Computed values

Cs3Ba2PuO6 (C2/m); r2SCAN+U; saturation magnetisation μ_0M_s 0.13 T
Sr3Ni3Zn (Cmcm); DFT (r2SCAN); unscreened free-carrier plasma energy ħω_p 2.65 eV; unscreened plasma energy (minimum over polarisation directions) 2.28 eV; energy of the lowest plasmon mode 9.39 eV; plasmonic FOM (−Re ε/Im ε) at 633 nm 0.20; solar absorptance α$_{s}$ (opaque) 44 %; VLT (10 nm film) 33 %
PdAg$_{4}$F$_{5}$ (I4/m, tetragonal); DFT (r2SCAN); intraband plasma frequency 1.31 eV; root mean square (RMS) electron velocity on the Fermi surface 2.66 ×10⁵ m/s; electrical resistivity times electron MFP 89.0 ×10⁻¹⁶ Ω m²; minimum plasma energy ħω_p 0.68 eV; maximum plasma frequency 2.05 eV; product of resistivity and electron mean free path along the most favourable axis 37.0 ×10⁻¹⁶ Ω m²
MgWO$_{4}$ (magnesium tungstate) (C2/c, monoclinic); r2SCAN shifted to the HSE06 gap; E$_{onset}$ (direct absorption, α = 1/μm) 5.27 eV; calculated absorption onset relative to the band gap 0.12 eV; E$_{onset}$ (direct absorption, α = 10/μm) 5.36 eV; optical absorption coefficient for vertical transitions at a wavelength of 589 nm 0.00 per μm; ideal solar cell efficiency for a 0.5 μm thick absorber with direct absorption only 0.0 %
GaMo4Se8 (R3m); DFT (r2SCAN); ab-plane hole mass 6.7 m₀; c-axis hole effective mass 8.1 m₀
trigonal KNaTeO3·3H2O (P31c); DFT (r2SCAN); frequency of the highest phonon mode 3429 cm^-1; maximum longitudinal phonon frequency at the Gamma point 3428 cm^-1; centroid of the phonon DOS 857 cm^-1; Θ$_{D}$ from the first moment of the phonon DOS 1644 K; width of the largest phonon bandgap 1512 cm^-1; ZPE 159.4 meV per atom
Mg2NiBr6 (C2/m); r2SCAN+U+rVV10; hole eff. mass (b direction) 0.57 m₀; hole mass 26° off [101] 14 m₀
trigonal selenium, [11$\bar{2}$0] axis strained uniaxially by +4.5%; rev-vdW-DF2; mean atomic volume 25.8 Å³/atom [experiment: unstrained Se (P3121): volume = 26.10 Å³/atom (diffraction)]
(10$\bar{1}$0) Ta$_{2}$Ba$_{4}$O$_{9}$ surface (P6$_{3}$/m, hexagonal), terminated by 2 Ba (out of Ba$_{2}$Ta$_{2}$) over 2 O, O, O, 2 Ta (out of Ba$_{2}$Ta$_{2}$) and 2 O, from the bulk band edges; DFT (r2SCAN); surface EA -0.49 eV
Ni$_{2}$Co (Pnma, orthorhombic); DFT (r2SCAN) (remark: metallic, and in good metals electrons carry most of the heat); Pugh's ductility index (B/G) 2.09; longitudinal speed of sound 6.28 km s⁻¹; transverse sound velocity 3.40 km s⁻¹; mean sound velocity v$_{m}$ 3.79 km s⁻¹; Θ$_{D}$ 514 K; minimum lattice thermal conductivity 1.5 W m-1 K-1
P63/mmc V2GaC(0001) on P63/mmc Ti3Al(0001); r2SCAN+rVV10; work per unit area to separate the interface into two free surfaces 5.23 J/m²; shortest nearest-neighbor distance across the interface 2.74 angstrom; ΔΦ (film relative to the substrate) 0.55 eV
C$_{24}$H$_{30}$Cl$_{2}$N$_{2}$O$_{6}$ (P$\bar{1}$, triclinic); r2SCAN+rVV10; V$_{zz}$ at the N nucleus -6.24 ×10²¹ V/m²; N quadrupolar asymmetry parameter η$_{Q}$ 0.27; magnitude of the N quadrupole coupling constant 3.09 MHz; highest ν$_{NQR}$(N) 2.53 MHz; V$_{zz}$ at the Cl nucleus 34.7 ×10²¹ V/m²; Cl quadrupolar asymmetry parameter η$_{Q}$ 0.12
ScBiS$_{2}$ (P1, triclinic); r2SCAN+rVV10 and r2SCAN; α$_{h}$ 0.714; polaron binding energy E$_{p}$ (holes) 22 meV; hole-polaron mass m$_{pol}$ 0.26 m₀; average LO phonon energy 31 meV
AuCsSe (Cmcm, orthorhombic); r2SCAN+rVV10 and r2SCAN; position of the strongest Raman peak 200 cm^-1; percentage of the total Raman spectral area in the strongest line 43; scattering efficiency of the strongest Raman-active phonon 210 ×10⁻⁹ per cm per sr; total Raman scattering efficiency 500 ×10⁻⁹ per cm per sr; isotropic average of the electronic dielectric tensor 4.50
CoNbAs (Pnma, orthorhombic); DFT (r2SCAN); logarithmic volume derivative of the magnetic moment 2.09; K 212 GPa
Y2Ru2O7 (Fd-3m); DFT (r2SCAN); Ru–O nearest-neighbor distance 2.00 angstrom; Y–O nearest-neighbor distance 2.20 angstrom